DFT results

Calculations on Ca$_{4}$AgZn$_{3}$ [R$\bar{3}$m, #166] with r²SCAN yield a computed electronic band gap of 0.00 eV.

With r²SCAN, we obtain for TiNiAu [I4mm, #107] an average QTAIM atomic volume of Ti of 9.4 Å3, an average QTAIM atomic volume of Ni of 13.7 Å3 and an average QTAIM atomic volume of Au of 20.2 Å3.

With r2SCAN with HSE06 band edges, we obtain for Sb vacancy in half-Heusler YPdSb [F-43m] (in the growth that favours it most) a formation energy with the Fermi level at midgap of 2.75 eV.

Calculations on MnSc$_{3}$S$_{6}$ [R3, #146] with r²SCAN yield a site-resolved magnetic moment (Mn) of 3.81 Bohr magnetons.

With r2SCAN+D3(BJ), we obtain for TiPtSe$_{2}$Te$_{2}$ [P3m1, #156] (uniaxially strained by -3% along [1$\bar{1}$00]) a mean strain normal to the load axis of 1.338 %.

With r2SCAN+rVV10, we obtain for the 121Sb Mössbauer spectrum of Pt$_{2}$SbTe$_{2}$ [P6$_{3}$/mmc, #194] an antimony isomer shift referenced to InSb of 0.18 mm/s, a Mössbauer quadrupole coupling of antimony of -4.69 mm/s, an electric field gradient V$_{zz}$ at Sb of 10.7 ×10²¹ V/m² and a quadrupole asymmetry parameter for antimony of 0.00.

With r²SCAN, we obtain for Sb at the Ge position in Cs$_{3}$GeF$_{7}$ [P4/mbm, #127] (1 out of 4) a total spin moment per cell of 1 Bohr magnetons and a maximum local spin moment of 0.227 Bohr magnetons.

Calculations on FeCo4Pd3 [Pm] with r²SCAN yield a cell parameter a of 4.532 Å, a length of lattice vector b of 2.669 Å, a unit-cell edge length c of 8.613 Å, a mass per unit volume of 9.910 g/cm3, a nearest-neighbor distance averaged over all atoms of 2.515 Å and a Pd–neighbour distance averaged over the 12 closest atoms of 2.641 Å.

With r²SCAN, we obtain for Rb2KAlH6 [Fm-3m] a CBM effective mass of 0.41 mₑ.

Calculations on Y$_{2}$Ga$_{3}$Si$_{2}$ [C2/m, #12] with r²SCAN yield a free-carrier plasma frequency of 4.49 eV, an rms Fermi velocity ⟨v_F²⟩^(1/2) of 7.71 ×10⁵ m/s, an electrical resistivity times electron MFP of 19.6 ×10⁻¹⁶ Ω m², a minimum plasma energy ħω_p of 4.17 eV, a maximum plasma frequency of 4.73 eV and a resistivity × MFP along the best axis of 18.1 ×10⁻¹⁶ Ω m².

Calculations on Sn$_{3}$Sb$_{4}$ [P$\bar{4}$3m, #215] with r2SCAN+rVV10 yield an average net Bader charge per Sn atom of 0.27 e and an average net Bader charge per Sb atom of -0.21 e.

With LAK, we obtain for inverse spinel CoGa$_{2}$O$_{4}$ [Imma, #74] (remark: in its own antiferromagnetic order) a net spin moment of 0.00 μ_B/atom.

Calculations on Mn at the Co position in Co$_{2}$Pd$_{9}$Au [P4/mmm, #123] (1 out of 8) with PET-OMat-S (machine-learned potential) yield a ΔE$_{sub}$ of -1.14 eV.

Calculations on C$_{20}$H$_{17}$ClN$_{2}$O$_{4}$ [P1, #1] (external pressure of 8 GPa) with evGW0@PBEsol yield a computed electronic band gap of 5.01 eV.

With r2SCAN+U+rVV10, we obtain for TiCl$_{3}$ [C2/c, #15] a CBM effective mass of 15.00 mₑ.

With r²SCAN, we obtain for Ba$_{2}$MgZn$_{3}$Sn$_{4}$ [P$\bar{4}$m2, #115] a modulus of elasticity in shear of 30.7 GPa, a Young's modulus (Y) of 75.9 GPa, a ν of 0.24, a mass per unit volume of 6.10 g/cm3, a bulk modulus under hydrostatic loading of 48.4 GPa and a universal elastic anisotropy index of 0.22.

With GGA-PBEsol, we obtain for MgYCu$_{2}$ [Fm$\bar{3}$m, #225] a softest optical mode frequency at q = 0 (negative if unstable) of 83.69 1/cm and an electronic mean free path at T = 300 K of 3.898 nm.

Calculations on Ag$_{2}$Al$_{2}$S$_{2}$TeSe [P1, #1] (P1 configuration, 58% heteroatomic pairs) with HSE yield a volume of 24.5 Å^3/atom.

Calculations on K$_{2}$ZnCl$_{4}$ [Pna2$_{1}$, #33] with HSE yield a computed electronic band gap of 5.96 eV.

Experimentally, CaF2 (fluorite, Fm-3m) has a band gap of 12.2 eV (low temperature). Calculations on CaF$_{2}$ [P4$_{2}$/mnm, #136] with HSE yield a computed electronic band gap of 8.98 eV.

Calculations on Ce$_{2}$O$_{2}$(CN$_{2}$) [P6$_{3}$/mmc, #194] with r²SCAN yield a computed minimum direct energy gap of 0.69 eV.

Calculations on CaEuAu2Ge2 [Imm2] with r²SCAN yield a Eu 5d electron count per atom (filled states) of 1.8, a normalized first moment of the occupied Eu 5d projected density of states about E$_{F}$ of -3.84 eV, a Eu 4f electron count per atom (filled states) of 6.9, a normalized first moment of the occupied Eu 4f projected density of states about E$_{F}$ of -0.43 eV, an Au 5d electron count per atom (filled states) of 9.6 and a normalized first moment of the occupied Au 5d projected density of states about E$_{F}$ of -5.31 eV.

Calculations on SmMoO$_{4}$Br [P$\bar{1}$, #2] with r²SCAN yield a K/μ of 2.73, a longitudinal sound velocity v$_{L}$ of 4.10 km s⁻¹, a v$_{t}$ of 2.03 km s⁻¹, an average acoustic velocity of 2.28 km s⁻¹, a Debye temperature θ$_{D}$ of 257 K and a minimal lattice thermal conductivity (k$_{min}$) of 0.65 W/m·K.

Calculations on LuNiGe [Pnma, #62] with r²SCAN yield a Lu 5d electron count per atom (filled states) of 2.3, a normalized first moment of the occupied Lu 5d projected density of states about E$_{F}$ of -3.00 eV, a Lu 4f electron count per atom (filled states) of 14, a normalized first moment of the occupied Lu 4f projected density of states about E$_{F}$ of -4.70 eV, a Ni 3d electron count per atom (filled states) of 8.8 and a normalized first moment of the occupied Ni 3d projected density of states about E$_{F}$ of -1.97 eV.

With r2SCAN+rVV10, we obtain for the Fm$\bar{3}$m DyH$_{2}$(111)/P$\bar{4}$m2 InGaP$_{2}$(100) [zincblende (110)] interface a minimum interfacial distance of 1.87 Å and an interface dipole potential step ΔV of -1.65 eV.

In the lab, CaB6 (Pm-3m) shows a band gap of 1.15 eV (cubic hexaboride, single crystal, ARPES combined with RIXS and x-ray absorption). Calculations on CaB6 [Pm-3m] with PBE0 yield a computed electronic band gap of 1.05 eV.

With r2SCAN+rVV10, we obtain for glassy Sb$_{59}$Te$_{23}$Se$_{18}$ (remark: a learned potential made the glass) a Born effective charge averaged over Sb atoms of 1.79 e, a Born effective charge averaged over Se atoms of -2.89 e and a Born effective charge averaged over Te atoms of -2.47 e.

With AFQMC, we obtain for B3As2Sb [Imm2] a cohesive energy per atom of 4.433 eV/atom.

Calculations on La$_{2}$Ru$_{2}$Al [Immm, #71] with r²SCAN yield a ΔH$_{f}$ of -0.40 eV/atom.

With GGA-PBEsol, we obtain for Li$_{2}$AcGaSe$_{3}$S [Cm, #8] a softest optical mode frequency at q = 0 (negative if unstable) of 72.98 1/cm, a mean clamped-ion dielectric constant of 6.787 and an orientationally averaged refractive index in the long-wavelength limit of 2.605.

With HSE, we obtain for V$_{2}$Pd$_{2}$GeSi [Pmc2$_{1}$, #26] (in the Ta$_{2}$Pd$_{2}$GeSi lattice) a computed electronic band gap of 0.00 eV.

Calculations on MnGaSi [P4/mmm, #123] with r²SCAN yield a computed electronic band gap of 0.00 eV.